DFT results

formula & space group & case & theory & volume [Å³/atom] & experiment \\
\hline
GaInCu2Pt4 & P4/mmm, no. 123 & - & DFT (r2SCAN) & 14.7 & - \\
Sn2Ca5Sb6 & Pbam, no. 55 & - & r²SCAN+rVV10 & 30.4 & - \\
CoLaSb2 & P4/nmm, no. 129 & - & DFT (r2SCAN) & 24.8 & - \\
LaPdSi & I41md & - & DFT (r2SCAN) & 22.4 & - \\
Ti2ZrHfN4 & R3m, no. 160 & pressure: 9 GPa & MACE-MPA-0 (machine-learned potential) & 10.4 & - \\
Sn4Ag3 & R-3m, no. 166 & - & PET-OMAD-S (machine-learned potential) & 22.0 & - \\
KY(SO4)2 & R-3 & - & DFT (r2SCAN) & 14.3 & - \\
Ir2Ti2Lu & I4/mmm, no. 139 & - & DFT-PBEsol & 18.5 & - \\
ZrLi2I6 & R-3, no. 148 & - & r²SCAN+rVV10+SOC & 34.0 & - \\
InPd2Zn & P4/mmm, no. 123 & - & PET-OMat-S (machine-learned potential) & 16.2 & - \\
Bi2As2Se4TeS & P2/m, no. 10 & - & MACE-MPA-0+D3(BJ) (machine-learned potential) & 26.6 & - \\
Sc2Cd2C & R-3m & - & DFT (r2SCAN) & 19.0 & - \\
NaCl-type RbBr & - & - & revTPSS & 42.9 & volume 40.65 Å³/atom (diffraction) \\
NiCo2RuSi2 & P3m1, no. 156 & - & PET-OMat-S (machine-learned potential) & 11.4 & - \\
C10H10Br2HgN6O2 & P-1, no. 2 & - & r²SCAN+rVV10 & 11.3 & volume 12.17 Å³/atom (298 K, diffraction) \\
LiO8 & C2, no. 5 & (001)-plane biaxial strain: -0.8% & DFT-PBEsol & 10.1 & - \\
Li5Si2As4 & C2/m, no. 12 & - & DFT (r2SCAN) & 18.6 & - \\
Ni6CuNb & Cmmm, no. 65 & (001)-plane biaxial strain: -2% & DFT (r2SCAN) & 11.2 & - \\
BaUTe4 & C2/m & - & DFT-PBEsol & 32.7 & - \\
Y2Ir6B & Fm-3m & -1% biaxial strain in the (001) plane & hybrid DFT (HSE06) & 14.9 & - \\
Sb4S3 & R-3m & -0.5% biaxial strain in the (0001) plane & r²SCAN+D3(BJ) & 26.2 & - \\
Cu4Mg2SiGeS6Se2 & Cm, no. 8 & pressure: 20 GPa & DFT-PBEsol & 15.3 & - \\
Nb3S5 & P1 & - & DFT (r2SCAN) & 18.4 & - \\
InPtMn2 & F-43m, no. 216 & - & DFT-PBEsol & 15.3 & - \\
Pt2B & P6_3/mmc, no. 194 & - & vdW-DF-cx & 12.7 & - \\
Au2Mg3Ca2 & C2/m, no. 12 & - & DFT (r2SCAN) & 23.8 & - \\
Ba4Nb1.75Ta0.25O9 & P6_3/m, no. 176 & random alloy & DFT (r2SCAN) & 17.7 & - \\
TeAs2 & P-3m1, no. 164 & pressure: 1 GPa & SCAN+rVV10 & 23.6 & - \\
CuSbS & Pmn2_1, no. 31 & - & DFT (LDA) & 18.8 & - \\
Ga5Zr3 & Cmcm, no. 63 & - & DFT (r2SCAN) & 17.7 & - \\
CuRe2O6 & Immm & - & DFT (r2SCAN) & 11.2 & - \\
Ni3Zr2 & Cmcm, no. 63 & - & DFT (r2SCAN) & 15.1 & - \\